{"compound": "tetragonal intermetallic Cu₂Ga₃", "space_group": "P4/mmm", "method": "r²SCAN", "total magnetic moment per atom [Bohr magnetons per atom]": 0.00}
{"compound": "hexagonal copper indium germanide Cu₆InGe", "space_group": "P6̄m2", "method": "r2SCAN+rVV10", "total magnetic moment per atom [Bohr magnetons per atom]": 0.00}
{"compound": "MnPdGe", "space_group": "Pnma", "method": "r²SCAN", "total magnetic moment per atom [Bohr magnetons per atom]": 0.00, "experiment": "MnPdGe (P-62m): net moment = 1.17 μB/atom (at 6 K)"}
{"compound": "AuCuFe2O4", "space_group": "P-6m2", "system": "-2.4% biaxial strain in the (0001) plane", "method": "LAK", "total magnetic moment per atom [Bohr magnetons per atom]": 1.25}
{"compound": "orthorhombic intermetallic Mn₅Pt₆Ga", "space_group": "Immm", "method": "r²SCAN", "total magnetic moment per atom [Bohr magnetons per atom]": 0.36}
{"compound": "tetragonal intermetallic Sc₂ZrZn₃", "space_group": "P4/mmm", "method": "r²SCAN", "total magnetic moment per atom [Bohr magnetons per atom]": 0.09}
{"compound": "LuVO₃ perovskite", "system": "at 15 GPa", "method": "OFR2", "total magnetic moment per atom [Bohr magnetons per atom]": 0.40}
{"compound": "LiAcPuO5", "space_group": "C2/c", "method": "r²SCAN", "total magnetic moment per atom [Bohr magnetons per atom]": 0.00}